Compound & Space group & System & Theory & Atomic volume [Å^3/atom] & experiment \\
\hline
Sr$_2$Au$_3$AlGe$_4$ & P-4m2 & - & r²SCAN & 21.2 & - \\
Sr$_2$Al$_3$Zn & R-3m & - & r²SCAN & 23.1 & - \\
ErNbO4 & C2/c & - & r²SCAN & 12.0 & - \\
Ti$_4$AuC$_2$As & P-6m2 & [11-20] axis strained uniaxially by +1.5% & SOGGA11 & 14.0 & - \\
Cu$_3$PtO$_6$ & R3 & - & r²SCAN & 10.0 & - \\
Ti$_4$GaSn & P-6m2 & - & r2SCAN+rVV10 & 17.0 & - \\
1T-hafnium(IV) selenide & P-3m1 & [11-20] axis strained uniaxially by -2.4% & LDA & 22.8 & - \\
rocksalt gallium monotelluride & Fm-3m & under an applied pressure of 2 GPa & optB88-vdW & 25.1 & GaTe (C2/m) at ambient pressure: volume = 29.94 Å³/atom (diffraction) \\
Cs$_2$AcLaSeS$_3$ & Pm & - & BLYP & 37.3 & - \\
SrAsH & R3m & (0001) plane strained biaxially by +0.75% & r²SCAN & 22.6 & - \\
V$_2$Pd & P4/nmm & under an applied pressure of 2 GPa & CHGNet 0.3.0 (machine-learned potential) & 14.0 & - \\
Mg$_2$SnS$_4$ & I-42m & - & SevenNet-0 (machine-learned potential) & 25.7 & - \\